DFT results

RhAuIn4 (101) surface (space group P4/mmm), 3.7 Å thick film by PBEsol+DMFT => computed band gap E_g 0.00 eV
Zn3InAlSe6 (space group R3), -1.5% (0001) biaxial strain by MVS => computed band gap E_g 2.71 eV
Ti3GaO (space group Cmcm) by r2SCAN meta-GGA => computed band gap E_g 0.00 eV; vs measured: band gap = 0 eV (metallic, no gap)
Ti5InAl4 (space group P4/mmm) by r²SCAN+rVV10 => computed band gap E_g 0.00 eV
ZrPtSn (space group P63mc) by HSE06 hybrid DFT => computed band gap E_g 0.00 eV
Rh2CoAl (space group P4/mmm) by HSE06 hybrid DFT => computed band gap E_g 0.00 eV
Al7P2As3Sb2 (space group R3m) by r2SCAN meta-GGA => computed band gap E_g 0.72 eV
ZrGeO4 (space group I41/a) by DD-r²SCANH+SOC => computed band gap E_g 6.68 eV
GaSiO3 (space group I41/a) by r²SCAN0 => computed band gap E_g 5.29 eV
LaHfNO2 (space group Pmma), under 7.5 GPa pressure by rev-vdW-DF2 => computed band gap E_g 1.20 eV; vs measured: LaHfNO2 (Pnma) at ambient pressure: band gap = 3.35 eV
ZrV3 (space group P4/nmm) by DFT-LDA => computed band gap E_g 0.00 eV
ordoñezite (ZnSb2O6) by HSE06 hybrid DFT => computed band gap E_g 2.85 eV; vs measured: band gap = 3.31 eV (single crystal, 295 K, UV-vis absorption edge)
ZnCdSn2P2As2 (space group C2), +3% strain along the [001] axis, no transverse cell relaxation by MS1 => computed band gap E_g 0.23 eV
Cs3Er3US8 (space group R-3m) by HSE06 hybrid DFT (remark: 4f levels left out) => computed band gap E_g 2.63 eV
HfV3O6 (space group R-3), at the lattice parameters of HfNb3O6 by PBEsol+DMFT => computed band gap E_g 0.00 eV
glaserite-type K3YV2O8, at the lattice parameters of K3ScV2O8 by HSE06 hybrid DFT => computed band gap E_g 5.10 eV
Ti4VBi2 (space group I4/mcm) by r2SCAN meta-GGA => computed band gap E_g 0.00 eV
HfTaNb2Ni4Si8 (space group I4mm), spin-restricted by HSE06 hybrid DFT => computed band gap E_g 0.00 eV
CuGaSi2O6 (space group R3) by GLLB-SC => computed band gap E_g 2.57 eV
LaMnPtGe2 (space group I-4m2), -1% biaxial strain in the (001) plane by mBEEF => computed band gap E_g 0.00 eV
Y6AsP5 (space group C2/m) by r2SCAN meta-GGA => computed band gap E_g 0.00 eV
Ba3Y2O6 (space group I4/mmm) by HSE06 hybrid DFT => computed band gap E_g 3.99 eV
DySb3S6 (space group P21/m) by HSE06 hybrid DFT (remark: 4f levels left out) => computed band gap E_g 1.51 eV
CaMgSe2 (space group R3m) by GGA-PBEsol => computed band gap E_g 2.08 eV
AlN (space group P42/mnm), -3% [110] uniaxial strain by DD-RSH-CAM => computed band gap E_g 6.08 eV; vs measured: unstrained AlN (adamantine, P63mc): band gap = 6.2 eV (300 K)
Y2Ag2MgGa2 (space group P-1), atomic ordering with C2/m symmetry by HSE06 hybrid DFT => computed band gap E_g 0.00 eV
Cr2VTe4 (space group C2/m) by HSE06 hybrid DFT => computed band gap E_g 0.00 eV
BaCoAuP (100) surface (space group P4/nmm), 3.8 Å thick film by HSE06 hybrid DFT => computed band gap E_g 0.00 eV
Ag5Mg3F12 (space group P-62m) by HSE06 hybrid DFT => computed band gap E_g 0.00 eV
KCuUSe3 (space group Cmcm) by HSE06 hybrid DFT => computed band gap E_g 2.07 eV
CdGeAs2 (space group P-4m2) by HSE06 hybrid DFT => computed band gap E_g 0.00 eV; vs measured: CdGeAs2 (I-42d): band gap = 0.53 eV (0 K)
WMoPt4 (110) surface (space group P4/mmm), 5.8 Å thick film by HISS+SOC => computed band gap E_g 0.00 eV